Values from experiment

When HoB4 (tetragonal, P4/mbm, Z = 4) is measured, the cell volume V is 201.2 Å³, or 10.06 Å³ per atom.
When GdNi5 (P6/mmm, 6 atoms per cell, diffraction) is measured, the cell volume V is 82.55 Å³, or 13.76 Å³ per atom.
When LaTaN2O (alloy, Imma, Z = 4, neutron powder diffraction) is measured, the cell volume V is 264 Å³, or 13.20 Å³ per atom.
Researchers measured BaAg2GeSe4 (I222, Z = 2, single crystal, single-crystal X-ray diffraction) and found that its cell volume V is 423.1 Å³, or 26.44 Å³ per atom.
Researchers measured CeNiSnH (Pna21, 16 atoms per cell, diffraction) and found that its cell volume V is 268.9 Å³, or 16.80 Å³ per atom.
Researchers measured AgH4C3N3 (Pna21, Z = 4, 293 K, diffraction) and found that its cell volume V is 464.6 Å³, or 10.56 Å³ per atom.
When LaNiO3 (R-3c, hexagonal axes, 30 atoms per cell, 300 K, powder XRD) is measured, the cell volume V is 338.1 Å³, or 11.27 Å³ per atom.
When Er2Ru2O7 (pyrochlore, Fd-3m, Z = 8) is measured, the cell volume V is 1036 Å³, or 11.78 Å³ per atom.